Calculated properties

1. CdMg3O4 [P-43m]: DD-PBE0 computed smallest direct gap 4.566 eV
2. KSnH [Ama2], (100) surface, 9.3 Å film: sX-LDA computed smallest direct gap 0.425 eV
3. GeMgP2 [P-4m2], under uniaxial strain of -1.5% in the [100] direction: HSE06 computed smallest direct gap 1.070 eV, energy relative to the unstrained cell 1.947 meV/atom, uniaxial stress, positive in tension -1.853 GPa [experiment: unstrained GeMgP2 (sphalerite, F-43m): band gap = 2.0 eV]
4. Al4N3P [P-43m], at p = 4 GPa: revPBE0 (remark: doubtful) computed smallest direct gap 1.405 eV
5. Hg6MgTe7 [R3m], ε = +1.6% along [0001], all other strain components zero: HISS computed smallest direct gap 0.435 eV, energy relative to the unstrained cell 2.012 meV/atom, uniaxial stress, positive in tension 1.163 GPa
6. AgNaSe [P63/mmc]: HSE06 computed smallest direct gap 0.648 eV
7. Al6P5As [Pmm2], on the lattice of Ga6P5As: HSE06 computed smallest direct gap 2.110 eV
8. GeSi2 [P-3m1], (0001)-plane biaxial strain: -1.5%: SCAN+rVV10 computed smallest direct gap 1.742 eV
9. Au2Cs2HfSSe3 [P1]: ωB97X computed smallest direct gap 6.662 eV
10. CaV2O6 [C2/m], +2.4% biaxial strain in the (001) plane: HSE06 computed smallest direct gap 4.570 eV, energy relative to the unstrained cell 4.141 meV/atom, mean in-plane stress, positive in tension 1.932 GPa
11. (11-20) AgO2Tl surface [R-3m], slab thickness = 5.1 Å: HSE06 computed smallest direct gap 1.392 eV
12. AgCuMgSe4Si [I-4]: LDA computed smallest direct gap 0.588 eV
13. Ag3AuSe2 [R32], under uniaxial strain of -1% in the [11-20] direction: r²SCAN+SOC (remark: doubtful: the gap is so narrow that the bands may be crossed or inverted) computed smallest direct gap 0.695 eV [experiment: unstrained Ag3AuSe2 (I4132): band gap = 0.9 eV (powder, diffuse reflectance)]
14. AlO4V [F-43m], at p = 1.5 GPa: HSE06 computed smallest direct gap 5.328 eV
15. Cd3S2Te3Zn2 [Imm2]: HISS computed smallest direct gap 1.903 eV
16. Hf3O8Pb [Immm]: HSE12 computed smallest direct gap 3.422 eV